Simulation summary

* Cu2HgSiTe4 (No. 82): r²SCAN+rVV10 bulk modulus B 56 GPa
* Sr2CaSn6N6 (R-3): r²SCAN bulk modulus B 36 GPa
* TiTa2B6 (No. 191): r²SCAN bulk modulus B 300 GPa
* Ba3Fe2TiO9 (No. 164): r²SCAN+U bulk modulus B 138 GPa
* LiAgF4 (No. 15): r²SCAN bulk modulus B 41 GPa
* Be2AlPN4 (I-4): r²SCAN bulk modulus B 226 GPa
* Ba2Zn4InGa3 (No. 115): r²SCAN bulk modulus B 51 GPa
* Ni2Zn (No. 12): r²SCAN bulk modulus B 184 GPa
* PdAg3 (I4/mmm): r²SCAN bulk modulus B 121 GPa
* MgMo2Si2 (P4/mbm): r²SCAN bulk modulus B 186 GPa
* rhombohedral Bi (No. 166): HSE06+D3, Reuss's bound, as under hydrostatic pressure bulk modulus B 45 GPa; vs measured: bulk modulus = 30.8 GPa (295 K, measured on polycrystal)
* Ca4HfTa3N8 (No. 166): r²SCAN bulk modulus B 205 GPa
* Y3Ni2Pd (No. 123): r²SCAN bulk modulus B 92 GPa
* Sr3Ir4Ga4 (No. 217): r²SCAN bulk modulus B 109 GPa
* (PH4)Cl·3HF (R3): r²SCAN+rVV10 bulk modulus B 12 GPa
* MgZr7Ta8C16 (P-1): r²SCAN bulk modulus B 274 GPa
* BaSn2F10 (No. 15): r²SCAN bulk modulus B 34 GPa
* Hf2InP (No. 194): SevenNet-0 (machine-learned potential) bulk modulus B 127 GPa
* Nb2CuAl3 (No. 166): r²SCAN bulk modulus B 163 GPa
* CsYBeTe3 (No. 63): r²SCAN+rVV10 bulk modulus B 23 GPa
* Ba4Al6O12Se (No. 217): MACE-MPA-0 (machine-learned potential) bulk modulus B 71 GPa
* Cu2MgSiTeSe3 (No. 8): r²SCAN bulk modulus B 62 GPa
* NbV2W2 (No. 166): r²SCAN bulk modulus B 230 GPa
* Cs2MgSi (No. 63): SOGGA bulk modulus B 13 GPa